First-principles data

TiGa3 in I4/mmm, #139 | r2SCAN | average volume per atom: 15.4 Å³ per atom
Ti2VC3 in I4/mmm, #139 | r2SCAN | average volume per atom: 9.7 Å³ per atom
Zn8S6SeTe in Cm | SevenNet-l3i5+D3(BJ) (machine-learned potential) | average volume per atom: 21.0 Å³ per atom
AlBPSb in P3m1, #156 | r2SCAN | average volume per atom: 19.5 Å³ per atom
YNi2Si2 in P4/nmm, #129 | r2SCAN | average volume per atom: 14.7 Å³ per atom [experimental value: YNi2Si2 (I4/mmm): volume = 14.97 Å³/atom (diffraction)]
delafossite AgInO2, at a pressure of 20 GPa | WC | average volume per atom: 13.1 Å³ per atom [experimental value: AgInO2 (R-3m) at ambient pressure: volume = 14.63 Å³/atom (diffraction)]
Sr2HgF6 in Immm, #71 | r2SCAN | average volume per atom: 15.5 Å³ per atom
YGaN2 in P-4m2, at 7.5 GPa | optB88-vdW | average volume per atom: 14.3 Å³ per atom
GaP | PET-OMAD-S (machine-learned potential) | average volume per atom: 20.1 Å³ per atom [experimental value: volume = 20.24 Å³/atom (diffraction)]
AlB2P3 in I-4m2 | PET-MAD-S 1.6 (machine-learned potential) | average volume per atom: 14.2 Å³ per atom
cubic ZnS, uniaxial [111] strain of -0.5% | Stillinger-Weber (force field) | average volume per atom: 19.7 Å³ per atom [experimental value: unstrained ZnS (F-43m): volume = 20.51 Å³/atom (diffraction)]
B1 CaSe | LDA | average volume per atom: 24.6 Å³ per atom
L12 TiPd3 | LAK | average volume per atom: 15.7 Å³ per atom [experimental value: volume = 13.94 Å³/atom (diffraction)]
Mg2STe in P-4m2 | PBEsol | average volume per atom: 27.4 Å³ per atom
PbGaSnH in P3m1, #156 | r2SCAN | average volume per atom: 21.4 Å³ per atom
brucite (Mg(OH)2) | r2SCAN+rVV10 | average volume per atom: 7.8 Å³ per atom [experimental value: volume = 8.15 Å³/atom (diffraction)]